{"formula": "Mn2RhAu", "sg": "Pmmm", "xc": "r²SCAN", "formation energy [eV atom⁻¹]": -0.43}
{"formula": "GaSnSbSe5", "sg": "P21/m", "xc": "r²SCAN+rVV10", "formation energy [eV atom⁻¹]": -0.46}
{"formula": "HfGeO4", "sg": "P-421m", "xc": "WC", "remark": "doubtful: it includes the strain energy of another functional's geometry", "formation energy [eV atom⁻¹]": -2.54}
{"formula": "HfScCu", "sg": "I4mm", "xc": "WC", "formation energy [eV atom⁻¹]": -0.10}
{"formula": "Y4PtTe3", "sg": "Cmmm", "xc": "r²SCAN+rVV10", "formation energy [eV atom⁻¹]": -1.51}
{"formula": "Cu2AuGaS4", "sg": "I-42m", "xc": "r²SCAN", "formation energy [eV atom⁻¹]": -0.38}
{"formula": "Ti3PdAg2", "sg": "P4/mmm", "xc": "r²SCAN+D3(BJ)-ATM", "formation energy [eV atom⁻¹]": -0.13}
{"formula": "TiSn2Se6", "sg": "C2/m", "xc": "r²SCAN+D3(BJ)", "formation energy [eV atom⁻¹]": -0.68}
{"formula": "Zr2SnS2Se4", "sg": "P3m1", "xc": "mBEEF", "remark": "doubtful: it includes the strain energy of another functional's geometry", "formation energy [eV atom⁻¹]": -1.15}
{"formula": "CuAuZn", "sg": "I4mm", "xc": "r²SCAN", "formation energy [eV atom⁻¹]": -0.14}
{"formula": "Li2SmHoTe4", "sg": "P2/m", "xc": "r²SCAN+rVV10", "formation energy [eV atom⁻¹]": -1.52}
{"formula": "Zr3InN", "sg": "Pmmm", "xc": "r²SCAN", "formation energy [eV atom⁻¹]": -0.98}
{"formula": "Ba2AuZn", "sg": "Amm2", "xc": "r²SCAN", "formation energy [eV atom⁻¹]": -0.48}
{"formula": "YAlP2", "sg": "P3m1", "xc": "LDA", "remark": "doubtful: it includes the strain energy of another functional's geometry", "formation energy [eV atom⁻¹]": -0.69}
{"formula": "CrS", "sg": "C2/c", "xc": "r²SCAN+D4", "formation energy [eV atom⁻¹]": -0.93, "experiment": "formation enthalpy = -155.65 kJ/mol, or -0.8066 eV/atom (monoclinic, 298 K)"}
{"formula": "BaIn2P2", "sg": "P21/c", "xc": "r²SCAN+rVV10", "formation energy [eV atom⁻¹]": -0.74}
{"formula": "PSe2S3F", "sg": "P1", "xc": "LDA", "remark": "doubtful: it relaxed to a cell whose proportions differ from the given one's by over 8%", "formation energy [eV atom⁻¹]": -0.41}
{"formula": "SrCaTi2N4", "sg": "P4mm", "xc": "r²SCAN", "formation energy [eV atom⁻¹]": -1.65}
{"formula": "Nb2VO6", "sg": "P42/mnm", "xc": "r²SCAN+U", "formation energy [eV atom⁻¹]": -2.87}
{"formula": "ReSi18N30H11", "sg": "P1", "xc": "r²SCAN", "formation energy [eV atom⁻¹]": -0.93}
{"formula": "CaYC4", "sg": "Cmmm", "xc": "r²SCAN", "formation energy [eV atom⁻¹]": -0.33}
{"formula": "Y2Fe2CGe2", "sg": "C2/m", "xc": "LDA", "remark": "doubtful: it includes the strain energy of another functional's geometry", "formation energy [eV atom⁻¹]": -0.75}
{"formula": "HfRuNiZn", "sg": "Pmmm", "xc": "LDA", "remark": "doubtful: it includes the strain energy of another functional's geometry", "formation energy [eV atom⁻¹]": -0.46}
{"formula": "Y5Au2Sn", "sg": "I4/mcm", "xc": "r²SCAN", "formation energy [eV atom⁻¹]": -0.78}
{"formula": "Ge2Si2IBr", "sg": "P2/m", "xc": "rev-vdW-DF2", "formation energy [eV atom⁻¹]": -0.18}
{"formula": "Fe2As", "sg": "P4/nmm", "xc": "AM05", "formation energy [eV atom⁻¹]": -0.12}
{"formula": "Tl5GaS4", "sg": "Pmmn", "xc": "r²SCAN+rVV10", "formation energy [eV atom⁻¹]": -0.51}
{"formula": "ScAu2", "sg": "I4/mmm", "xc": "revTPSS", "formation energy [eV atom⁻¹]": -0.81, "experiment": "formation enthalpy = -250.2 kJ/mol (high-temperature direct synthesis calorimetry)"}
{"formula": "Hf5MnRh4", "sg": "P4/mmm", "xc": "HSE", "remark": "doubtful: it includes the strain energy of another functional's geometry", "formation energy [eV atom⁻¹]": -0.72}
{"formula": "Ba2BiSnTe5", "sg": "Cmc21", "xc": "r²SCAN+rVV10", "formation energy [eV atom⁻¹]": -1.07}
{"formula": "Sc2Ru5B4", "sg": "Pbam", "xc": "r²SCAN", "formation energy [eV atom⁻¹]": -0.68}
{"formula": "MgZn3SeTe3", "sg": "R3m", "xc": "LDA", "formation energy [eV atom⁻¹]": -0.60}